Simulation summary

1. Ti5Si2C3 MAX phase: r²SCAN Ti-3d N(EF) per eV per Ti atom 0.45, Si-3p N(EF) per eV per Si atom 0.14, C-2p N(EF) per eV per C atom 0.035
2. Mg2Ag2Zn15 (R-3m): r²SCAN number of electrons in occupied 4d states per Ag atom 9.9, normalized first moment of the occupied Ag 4d projected density of states about EF -5.46 eV, number of electrons in occupied 3d states per Zn atom 10, normalized first moment of the occupied Zn 3d projected density of states about EF -8.01 eV
3. AlBaMgSiOxNy glass (Al:Ba:Mg:Si = 46:20:19:15, O:N = 84:16): r2SCAN+rVV10 (remark: a learned potential made the glass) κ_min (Cahill-Pohl, 300 K) 1.1 W/m-K, high-temperature limit of the Cahill-Pohl minimum thermal conductivity 1.2 W/m-K, speed of sound (longitudinal) 5.98 km s⁻¹, transverse sound speed cT 3.29 km s⁻¹
4. SrPd4CuIn2 (R-3m): r²SCAN 400–700 nm absorption cross section per volume of a sphere in water in the small-particle limit 30 μm²/μm³, 700–1350 nm absorption cross section per volume of a sphere in water in the small-particle limit 5.4 μm²/μm³
5. CuAlSSe (Cc), As_S, sublattice concentration 1/10: WC computed widest DOS gap near the Fermi level EF 1.514 eV, computed E_gap (HOMO-LUMO) 0.000 eV
6. Y3IrO (Cmcm), (100) surface, 5.5 Å film: HSE06 average DOS within approximately ±0.2 eV of the Fermi level 0.643 states/eV per atom
7. Sr5RhAg2 (C2/c): r²SCAN average atomic basin volume of strontium from Bader analysis 26.3 Å³, average atomic basin volume of rhodium from Bader analysis 47.2 Å³, average atomic basin volume of silver from Bader analysis 53.3 Å³
8. CaZnSn (P63/mmc): r²SCAN mean interband ε″ (800–2500 nm) 16
9. Zr2Pd2InSb (I-42d): r²SCAN mh* (ab plane) 0.95 m₀, m*h,∥c 1.2 m₀
10. Fe3ZnN (Pm-3m): revTPSS (remark: the magnetic order is undecided) magnetic moment per atom 1.21 Bohr magnetons per atom; vs expt.: saturation moment per atom = 0.9576 μB (5 K, magnetometry)
11. Th6As2P3S (C2/m): r2SCAN+rVV10 Fermi-level density of states g(EF) in the presence of SOC 0.53 per eV per atom
12. ordered BCl0.5Br2.5 (Pm), P = 2 GPa: r2SCAN+D3(BJ) (remark: without LO-TO splitting) highest-frequency Γ mode without LO–TO splitting 895 cm-1
13. Ag2CdSiTe4 (C2): PET-OMat-S (machine-learned potential) mean atomic volume 32.5 Å^3/atom
14. V3Br8 (R-3m): r2SCAN+U+rVV10 spin polarization of the current 100 %
15. Pt4PdS8 (R-3m), neutral S vacancy (3-fold site), 26-atom cell, from the pure elements: PET-OMAD-S (machine-learned potential) formation energy 1.98 eV
16. LaMgZn2In (I-4m2): r²SCAN stiffness matrix element C11 119 GPa, stiffness matrix element C12 23.5 GPa, stiffness matrix element C13 44.4 GPa, stiffness matrix element C33 105 GPa, stiffness matrix element C44 48.4 GPa, stiffness matrix element C66 40.5 GPa